Simulation summary

compound & symmetry & system & functional & remark & result & observed \\
\hline
Na$_4$VS$_4$ & I$\bar{4}$2m & - & HSE06 hybrid DFT & - & computed least direct gap 2.13 eV & - \\
CuCd$_2$AlTe$_4$ & I$\bar{4}$2m & - & HSE06 hybrid DFT & - & computed least direct gap 1.83 eV & - \\
rhombohedral CePbRa2O6 & R-3 & - & HSE06 hybrid DFT & - & computed least direct gap 3.67 eV; computed band gap with spin-orbit coupling 3.55 eV; computed least direct gap with spin-orbit coupling 3.55 eV & - \\
lanthanum dititanate & P2$_1$ & on the r2SCAN structure & PBE0 & - & computed least direct gap 5.25 eV & optical gap 4.05 eV (from a Tauc plot, at an unstated temperature, by diffuse reflectance, on a powder) \\
SrBiCoSbO$_6$ & Pc & - & r2SCAN+U & - & computed least direct gap 3.31 eV & - \\
CaTc$_2$O$_8$ & P$\bar{3}$m1 & - & r2SCAN+rVV10 & - & computed least direct gap 3.57 eV & - \\
CaInAlS4 & Cmcm & - & HSE06 hybrid DFT & - & computed least direct gap 2.54 eV; computed band gap with spin-orbit coupling 2.54 eV & - \\
K$_2$MnU$_3$O$_{11}$ & R$\bar{3}$c & - & HSE06 hybrid DFT & - & computed least direct gap 3.11 eV; computed band gap with spin-orbit coupling 2.75 eV & - \\
LiZnN & F-43m & on the r2SCAN structure & evGW0 & - & computed least direct gap 2.13 eV & band gap 1.91 eV (at an unstated temperature) \\
CaMgAsN3 & Cc & - & HSE06 hybrid DFT & - & computed least direct gap 4.30 eV; computed band gap with spin-orbit coupling 4.20 eV; density 3.76 g/cm³; energy above competing phases 27 meV/atom & - \\
VB$_2$AsO$_8$ & P$\bar{4}$ & - & HSE06 hybrid DFT & - & computed least direct gap 4.71 eV & - \\
gamma-trisilicon tetranitride & Fd$\bar{3}$m & on the r2SCAN structure & LC-ωPBE & - & computed least direct gap 10.19 eV & band gap 4.85 eV (powder, soft X-ray emission and absorption) \\
KCdIrCl$_6$ & P312 & - & r2SCAN+rVV10 & - & computed least direct gap 2.58 eV; computed band gap with spin-orbit coupling 2.38 eV & - \\
BaSm$_2$PtO$_5$ & P4/mbm & - & GW (G0W0 from r2SCAN) & 4f levels left out & computed least direct gap 4.25 eV; quasiparticle weight at valence top 0.77; quasiparticle weight at conduction bottom 0.83; computed band gap with spin-orbit coupling 4.02 eV; computed least direct gap with spin-orbit coupling 4.10 eV & - \\
CsMoF$_4$ & P2$_1$/c & - & HSE06 hybrid DFT & - & computed least direct gap 3.70 eV & - \\
TlCuS & P4/nmm & - & HSE06 hybrid DFT & - & computed least direct gap 1.39 eV & - \\
C$_6$H$_4$BF$_3$N$_2$Se & P$\bar{1}$ & - & HSE06 hybrid DFT & - & computed least direct gap 2.80 eV; computed band gap with spin-orbit coupling 2.69 eV & - \\
CdSiAsP & Cc & - & HSE06 hybrid DFT & - & computed least direct gap 1.82 eV; computed band gap with spin-orbit coupling 1.80 eV & - \\
SrPdF$_6$ & R$\bar{3}$m & - & HSE06 hybrid DFT & - & computed least direct gap 4.34 eV; computed band gap with spin-orbit coupling 4.20 eV & - \\
KCo$_2$F$_6$ & C2/m & - & HSE06 hybrid DFT & - & computed least direct gap 0.55 eV & - \\
Ba$_2$CoRuO$_6$ & I4/mmm & - & HSE06 hybrid DFT & - & computed least direct gap 1.69 eV & - \\
LaPdF$_6$ & Fm$\bar{3}$m & - & HSE06 hybrid DFT & - & computed least direct gap 2.37 eV & - \\
MnHfF$_6$ & C2/m & - & HSE06 hybrid DFT & - & computed least direct gap 6.30 eV; computed band gap with spin-orbit coupling 5.87 eV & - \\
NaBa$_4$Ge$_2$ON$_5$ & P$\bar{1}$ & - & HSE06 hybrid DFT & - & computed least direct gap 2.79 eV & - \\
CuPt-type In$_{0.5}$Ga$_{0.5}$P & - & - & HSE06 hybrid DFT & - & computed least direct gap 1.49 eV; computed band gap with spin-orbit coupling 1.46 eV & band gap 1.85 eV (CuPt-ordered, 298 K, ordered alloy, smallest gap observed), band gap 1.8 eV (spontaneously ordered sample, approximate value) \\
PbCo(SO4)2 & C2/m & - & r2SCAN+U & - & computed least direct gap 3.61 eV; computed band gap with spin-orbit coupling 3.55 eV & - \\
NaLiLa$_2$Ti$_4$O$_{12}$ & P1 & - & HSE06 hybrid DFT & - & computed least direct gap 3.85 eV; computed band gap with spin-orbit coupling 3.85 eV & - \\
C8H2CdCl2O4 & P21/c & - & HSE06 hybrid DFT & - & computed least direct gap 3.89 eV; computed band gap with spin-orbit coupling 3.85 eV & - \\
LiZn$_2$F$_5$ & C2/c & - & HSE06 hybrid DFT & - & computed least direct gap 6.87 eV & - \\
silicon dioxide & I$\bar{4}$ & - & HSE06 hybrid DFT & - & computed least direct gap 7.58 eV; computed band gap with spin-orbit coupling 7.58 eV & SiO2 (P42/mnm): optical gap 8.75 eV (single crystal, 290 K, optical absorption threshold); SiO2 (quartz, P3121): band gap 9.0 eV (approximate) \\
Mg$_6$GeO$_8$ & Fm$\bar{3}$m & - & HSE06 hybrid DFT & - & computed least direct gap 6.23 eV & - \\
Li$_6$V$_2$O$_7$ & P$\bar{1}$ & - & HSE06 hybrid DFT & - & computed least direct gap 3.09 eV & - \\